Calculated properties

* orthorhombic barium titanate: r2SCAN meta-GGA calculated least direct gap 3.10 eV; vs observed: BaTiO3 (tetragonal, P4mm): smallest direct gap 3.05 eV (single crystal, 298 K, from k^2 extrapolation, optical absorption edge)
* Ba2YInS5 [Cmc2_1]: r²SCAN+rVV10 calculated least direct gap 2.14 eV
* ErHBr2 [R3m]: HSE06 hybrid DFT (remark: 4f levels left out) calculated least direct gap 4.70 eV
* Cs2HgCl4 (cesium tetrachloromercurate) [Pnma]: HSE06 hybrid DFT calculated least direct gap 4.23 eV, calculated band gap with spin-orbit coupling 4.22 eV, calculated least direct gap with spin-orbit coupling 4.22 eV
* Cu2NiMn3O8 [R-3m]: HSE06 hybrid DFT calculated least direct gap 0.82 eV
* Ca4HfAs4 [Cmc2_1]: r2SCAN meta-GGA calculated least direct gap 0.76 eV
* CoBO3 [P-1]: HSE06 hybrid DFT calculated least direct gap 3.37 eV
* MgS2O6F2 (magnesium fluorosulfate) [P-3]: HSE06 hybrid DFT calculated least direct gap 8.68 eV, calculated band gap with spin-orbit coupling 8.37 eV
* K3Mg2F7 [I4/mmm]: HSE06 hybrid DFT calculated least direct gap 9.32 eV
* RbCuZrSe3 [Cmcm]: vdW-DF2 calculated least direct gap 0.42 eV; vs observed: band gap 0.95 eV (diffuse reflectance)
* Li3AmP2 [P-3m1]: HSE06 hybrid DFT calculated least direct gap 1.16 eV
* Al2(HPO3)3 [P63/m]: HSE06 hybrid DFT calculated least direct gap 8.36 eV, calculated band gap with spin-orbit coupling 8.33 eV
* ZnCN2 (zinc cyanamide) [I-42d]: HSE06+D3 calculated least direct gap 5.31 eV, density 3.36 g/cm³, energy above competing phases -60 meV/atom
* Ag2ClF2 [Fddd]: HSE06 hybrid DFT calculated least direct gap 0.96 eV
* AgSb2Te3Cl [P2_1/m]: HSE06 hybrid DFT calculated least direct gap 0.83 eV
* beta-Ga2O3 [C2/m]: PBE0 calculated least direct gap 4.90 eV, density 5.92 g/cm³, energy above competing phases -316 meV/atom; vs observed: smallest direct gap 4.9 eV (β, ARPES), density 5.863 g/cm³ (β)